Computed values

[r2SCAN with HSE06 band edges] MgB9N (R-3m), Va_B, 18h site at (0.11, 0.89, 0.54), under the most favorable growth conditions for the defect: defect formation energy with EF halfway between the VBM and CBM = 4.00 eV
[r2SCAN+U shifted to the HSE06 gap] Ba5Co5O14 (C2): index of refraction at 589 nm along a principal axis tilted 7° from a = 2.46, refractive index at 589 nm for light polarized along b = 2.47, n(589 nm) nearly ⊥ ab = 2.59
[HSE06+SOC] CaAu2SnSe4 (I222), electron carriers: maximum PF/τ at room temperature = 6.5 ×10¹⁰ W/(m K² s), maximum PF/τ at 600 K = 13 ×10¹⁰ W/(m K² s), maximum PF/τ at 900 K = 20 ×10¹⁰ W/(m K² s)
[r2SCAN meta-GGA] Pd6Te(01-12) surface (R-3m), Pd-terminated, with Pd, Pd and Te beneath: surface formation energy = 1.17 J/m^2
[r2SCAN meta-GGA] Ga5PAs4 (I-4m2), -1.6% equibiaxial strain in (001): frequency of the lowest Γ-point optical mode (negative values denote imaginary frequencies) = 64.19 1/cm
[r2SCAN+rVV10] AuSeCl7 (P21/c): mean Bader atomic volume of gold = 20.4 Å^3, mean Bader atomic volume of selenium = 14.6 Å^3, mean Bader atomic volume of chlorine = 29.1 Å^3
[HSE06 hybrid DFT] Mg3ZnO4 (Cmmm), Cl_O, Wyckoff site 4h, x = 0.25, y = 0, z = 0.5: transition level ε(+/0) measured from the VBM = 5.26 eV, transition level ε(+/0) measured down from the CBM = 0.03 eV
[HSE06+SOC] Al0.6875Ga0.3125P/Al0.5625Ga0.4375P on Al0.6875Ga0.3125P(110): conduction band offset (Al0.5625Ga0.4375P relative to Al0.6875Ga0.3125P) = 0.073 eV, valence band offset (Al0.6875Ga0.3125P relative to Al0.5625Ga0.4375P) = -0.078 eV, theoretical band gap Eg of Al0.6875Ga0.3125P = 2.236 eV, theoretical band gap Eg of Al0.5625Ga0.4375P = 2.232 eV
[r2SCAN+U] Lu2Ni2O7 (C2/m): theoretical E_gap = 0.39 eV
[r2SCAN meta-GGA] La5NiAu2 (Pbam): number of electrons in occupied 5d states per Au atom = 9.5, normalized first moment of the occupied Au 5d projected density of states about EF = -4.93 eV
[r2SCAN+rVV10] C3H2F3N3S (P21/c): theoretical E_gap = 3.37 eV
[HSE06+SOC] Li8N2Se (I41md), electron carriers: thermopower at 900 K for a doping level of 1e+18 cm⁻³ = -513 μV K⁻¹, thermopower at 900 K for a doping level of 1e+19 cm⁻³ = -318 μV K⁻¹, thermopower at 900 K for a doping level of 1e+20 cm⁻³ = -155 μV K⁻¹
[BLYP] Na2SiSe3 (Cmc21), +1% equibiaxial strain in (001): electron effective mass = 0.30 m_0
[r2SCAN meta-GGA] Zr3Co4Ge2Si2 (Immm): mass density = 7.39 g/cm^3, energy relative to competing phases = -11 meV atom⁻¹, cohesive energy (E_coh) = 5.55 eV per atom, total density of states (TDOS) at EF = 0.41 per eV per atom
[PBEsol ΔSCF, scaled to measurement] benitoite-type BaSi4O9: predicted lowest Ce³⁺ 4f → 5d excitation energy = 3.76 eV
[r2SCAN meta-GGA] Sr2Au3Ga4Si (P-4m2): Sr-site Vzz = 2.68 ×10²¹ V/m², Sr quadrupolar asymmetry parameter ηQ = 0.66, abs(CQ) for Sr = 19.8 MHz, highest-frequency Sr NQR line = 3.18 MHz, Si-site Vzz = -4.16 ×10²¹ V/m², Si quadrupolar asymmetry parameter ηQ = 0.00